Table 3. Atomic electron affinity of some elements
Element	EA (kJ/mol)
carbon	122
rhenium	5.8